Calculated properties

compound, space group, case, theory, result, measured
Mg2In3CrS8, R-3m, -, r2SCAN, abs(CQ) for In 45.2 MHz; highest In NQR frequency 7.24 MHz; principal EFG component Vzz at the Cr site -0.36 ×10²¹ V/m²; (Vxx − Vyy)/Vzz at the Cr site 0.00; abs(CQ) for Cr 1.31 MHz; highest Cr NQR frequency 0.655 MHz, -
SrPtH2Cl8, P-1, -, r2SCAN+rVV10, conduction-band effective mass 2.20 m0, -
HfTi2InC, P4/mmm, -, r2SCAN, Hf 5d partial density of states at the Fermi level per eV per Hf atom 0.55; Ti 3d partial density of states at the Fermi level per eV per Ti atom 0.92; In 5s partial density of states at the Fermi level per eV per In atom 0.003; In 5p partial density of states at the Fermi level per eV per In atom 0.048; C 2p partial density of states at the Fermi level per eV per C atom 0.044, -
VFeCu, Cmcm, -, r2SCAN, μ_0M_s 0.14 T; electron spin polarisation at εF -34 %, -
Zr2AlSn, P21/m, -, r2SCAN, real part of the dielectric constant at a wavelength of 633 nm 4.6; imaginary part of the dielectric function at 633 nm 18, -
TaIrSe4, Pmn21, -, r2SCAN+rVV10, calculated band gap 0.33 eV, -
InGaZrBr6, P-31c, -, r2SCAN+rVV10 shifted to the HSE06 gap, n⊥c (λ = 589 nm) 2.74; nc(589 nm) 2.36, -
C6H13Cl3CoN2, P21, -, r2SCAN+rVV10, m(Co) 2.40 Bohr magnetons, -
ScCuSe2, P-3m1, -, PBEsol, C44 30.76 GPa; ν_VRH 0.322; longitudinal sound velocity vl (polycrystalline) 4.755 km/s; polycrystalline transverse sound velocity 2.437 km/s; ΘD (elastic) 307.2 K, -
(100)-oriented ordered Hg0.25Zn0.75Se surface, Pmn21, "HgZnSe2-terminated, with Se beneath, from the bulk band edges", HSE06, surface EA 4.32 eV, -
C22H19CuN3O5S, P1, -, r2SCAN+rVV10, energy above the convex hull 224 meV atom⁻¹; crystal binding energy relative to isolated atoms 5.09 eV per atom; volumetric mass density 1.72 g/cm³, -
SrPdAu4In, I-4m2, -, r2SCAN, avg. Im ε_inter for λ from 800 to 2500 nm 37, -
caesium trivanadate, P21/m, n-type conduction, HSE06+SOC, (S²σ/τ)_max at T = 300 K 6.6 ×10¹⁰ W/(m K² s); (S²σ/τ)_max at T = 600 K 11 ×10¹⁰ W/(m K² s); (S²σ/τ)_max at T = 900 K 13 ×10¹⁰ W/(m K² s), -
ZrNiB4, Cmmm, -, PET-OMat-S (machine-learned potential), lowest Γ-point phonon frequency excluding acoustic modes (imaginary reported as negative) 149.3 cm-1, -
CaAg4Sb2, R-3m, -, r2SCAN, principal EFG component Vzz at the Ca site -0.16 ×10²¹ V/m²; (Vxx − Vyy)/Vzz at the Ca site 0.00; abs(CQ) for Ca 0.161 MHz; highest Ca NQR frequency 0.035 MHz; principal EFG component Vzz at the Sb site 3.55 ×10²¹ V/m²; (Vxx − Vyy)/Vzz at the Sb site 0.00, -
NdRuAsO, P4/nmm, -, r2SCAN, 5d orbital population per Nd atom (occupied states) 1.4; Nd 5d-band center vs. EF (occupied states) -4.27 eV; 4d orbital population per Ru atom (occupied states) 7.5; Ru 4d-band center vs. EF (occupied states) -2.34 eV; 4s orbital population per As atom (occupied states) 1.6; As 4s-band center vs. EF (occupied states) -11.66 eV, -
1T-tantalum(IV) telluride, P-3m1, -, LDA+SOC, atomic volume 25.2 Å³/atom, TaTe2 (C2/m): volume 26.32 Å³/atom (diffraction)
Sc2PSe, C2/m, -, PET-MAD-S 1.6 (machine-learned potential), atomic volume 19.5 Å³/atom, -
(101)-oriented KTlCl4 surface, I41/a, film thickness 12.6 Å, HSE06, E_surf 0.09 J/m2, -
caesium hexafluorogermanate, Fm-3m, -, r2SCAN, electron Fröhlich coupling constant 5.58; Fröhlich electron-phonon coupling parameter for holes 40.9; average longitudinal optical (LO) phonon energy 26 meV, -
Rh2TiSi, I4/mmm, -, r2SCAN, elastic stiffness constant C11 294 GPa; elastic stiffness constant C12 247 GPa; elastic stiffness constant C13 172 GPa; elastic stiffness constant C33 363 GPa; elastic stiffness constant C44 64.6 GPa; elastic stiffness constant C66 191 GPa, -
palladium(II) selenite, P21/m, "N incorporated on the O sublattice, Wyckoff 2e, x = 0.29, y = 0.25, z = 0.94", HSE06, (0/-) acceptor level above the valence band 1.49 eV; (0/-) acceptor level below the conduction band 1.35 eV, -
MgBe6C2N2, I4/mmm, -, HSE06, calculated Eg (direct) 2.95 eV, -
In4N2PAs, P3m1, "neutral N antisite on the P site, 32-atom supercell", LDA, density of states N(E) averaged over approximately EF ± 0.4 eV 0.120 states/eV per atom, -
CaAu10Bi, Pmmm, -, r2SCAN, Fermi-level DOS including spin-orbit effects 0.40 per eV per atom, -
Sr2Sb3, P21/c, -, r2SCAN+rVV10 shifted to the HSE06 gap, long-wavelength refractive index 4.49; optical permittivity ε_opt 20.2; refractive index at a wavelength of 589 nm 3.55; birefringence in the long-wavelength limit 0.197; birefringence at 589 nm 0.703; lowest photon energy with direct absorption coefficient α_dir ≥ 1 μm⁻¹ 0.77 eV, -
CaCu5Al7, Imm2, -, r2SCAN, elastic stiffness constant C11 200 GPa; elastic stiffness constant C12 62.5 GPa; elastic stiffness constant C13 52.5 GPa; elastic stiffness constant C22 224 GPa; elastic stiffness constant C23 44.9 GPa; elastic stiffness constant C33 238 GPa, -
SnHgSe2, R3m, -, GLLB-SC, hole conductivity effective mass (directional harmonic mean) 0.351 m0, -
CoIr2Ga3, P4/mmm, -, r2SCAN+SOC, magnetocrystalline anisotropy constant 0.86 MJ/m³; MAE 0.43 meV per magnetic atom, -
C18H24CuN6O6, P-1, -, r2SCAN+SOC, orbital moment per Cu atom for M ∥ [−0.78 1 −0.74] 0.016 Bohr magnetons; orbital moment per Cu atom for M ∥ [0.41 1 0.75] 0.020 Bohr magnetons, -
Ti4RhCo, P4/mmm, -, PBEsol, atomic volume 14.3 Å³/atom, -
Ca2Ir3Al, R-3m, -, r2SCAN, formation energy -0.64 eV per atom, -